Eu8In3 (space group P-1); r²SCAN; logarithmic derivative of the magnetic moment with respect to volume: 0.03; bulk modulus: 23.3 GPa
MnRhAs (space group P-62m); r²SCAN; logarithmic derivative of the magnetic moment with respect to volume: 0.50; bulk modulus: 146 GPa; vs observed: bulk modulus = 117.2 GPa (high-pressure X-ray diffraction)
MgCoGa (space group Imma); r²SCAN; logarithmic derivative of the magnetic moment with respect to volume: 1.40; bulk modulus: 101 GPa